With r2SCAN+rVV10, we obtain for In4As3P (P-43m) a cell volume per atom of 27.4 Å3/atom.

Calculations on NiPt (Cmcm) with DFT (r2SCAN) yield a Drude plasma frequency of 5.87 eV, a root-mean-square Fermi velocity of 4.21 ×10⁵ m/s, an interconnect figure of merit ρλ of 8.10 ×10⁻¹⁶ Ω m², a lowest plasma frequency ω_p of 5.00 eV, a max. plasma freq. of 6.72 eV and a resistivity–mean free path product along the best axis of 6.27 ×10⁻¹⁶ Ω m².

With DFT (r2SCAN), we obtain for the C2GaV3 (0001) surface (P63/mmc) (outermost layer Ga, subsurface V) a work function Φ of 4.38 eV.

Calculations on Y2ScIn (Imm2) with DFT (r2SCAN) yield a magnitude of the In quadrupole coupling constant of 38.8 MHz and a highest In NQR frequency of 5.92 MHz.

Calculations on Hf7O16Si (F-43m) with PBE0 yield a PBE0 band gap of 6.72 eV.

Calculations on the FeO6Si2V (010) surface (P21/c) (on: cation) with r2SCAN+U yield an adsorption energy E_ads of CO on a surface metal or metalloid cation of -1.13 eV, an adsorption energy E_ads of H2O on a surface metal or metalloid cation of -1.30 eV and an adsorption energy difference (CO minus H2O) at a metal or metalloid cation site of 0.17 eV.

With DFT (r2SCAN), we obtain for AuBa4Mg3 (P4/mmm) a real part of the dielectric constant at a wavelength of 633 nm of -0.32 and an imaginary part of the dielectric function at 633 nm of 12.

Measurements on the interface of GaAs with AlAs find a conduction band offset of 0.29 eV (AlAs's edge is the higher, 300 K) and a valence band offset of 0.5 eV (in size). With HSE06 + SOC, we obtain for the AlAs/GaAs interface grown on In0.175Ga0.825As(001) a conduction-band offset (GaAs minus AlAs) of -0.184 eV, a valence-band offset (AlAs minus GaAs) of -0.601 eV, a calculated band gap E_g of AlAs of 1.90 eV and a calculated band gap E_g of GaAs of 1.11 eV.

When ZnSe (F-43m) is measured, the band gap is 2.58 eV (298 K). With hybrid DFT (HSE06), we obtain for ZnSe (P42/mnm) a calculated E_g of 2.47 eV.

With DFT (r2SCAN), we obtain for CuMn2NPd (P4/mmm) a N(E_F) of 0.27 per eV per atom.

Calculations on FeGaMnNb (F-43m) with DFT (r2SCAN) yield an average Bader volume per Nb atom of 15.4 Å3, an average Bader volume per Mn atom of 13.0 Å3, an average Bader volume per Fe atom of 13.6 Å3 and an average Bader volume per Ga atom of 15.5 Å3.

With DFT (r2SCAN), we obtain for the 119Sn Mössbauer spectrum of Rh2AuSn2 (P4/mbm) a Sn Mössbauer isomer shift with respect to CaSnO3 or SnO2 of 1.53 mm/s, a Sn quadrupole splitting of 1.33 mm/s, an EFG V_zz (Sn) of -15.3 ×10²¹ V/m² and a Sn quadrupolar asymmetry parameter η_Q of 0.56.

In experiments on C6Li (P6/mmm), the C33 is 79 GPa and the C44 is 10 GPa (stage 1, phonon dispersion). With DFT (r2SCAN), we obtain for fully lithiated graphite (C6Li) an elastic stiffness constant C11 of 966 GPa, an elastic stiffness constant C12 of 146 GPa, an elastic stiffness constant C13 of 0.1 GPa, an elastic stiffness constant C33 of 74.7 GPa and an elastic stiffness constant C44 of 18.6 GPa.

With rigid-ion Morse (force field), we obtain for LiCoFeO3 (C2) (remark: doubtful) a cell volume per atom of 8.8 Å3/atom.

In experiments on unstrained CuGaO2 (Pna21), the band gap is 1.47 eV (powder, diffuse reflectance absorption edge). With GLLB-SC, we obtain for wurtzite-derived beta-copper gallium oxide ((010) biaxial strain, ε = -2.4%) a calculated E_g of 0.72 eV.

Calculations on Cs6S4Ti (P63mc) with r2SCAN+rVV10 yield an EFG V_zz (Ti) of -5.77 ×10²¹ V/m², a Ti quadrupolar asymmetry parameter η_Q of 0.12, a magnitude of the Ti quadrupole coupling constant of 34.5 MHz and a highest Ti NQR frequency of 7.38 MHz.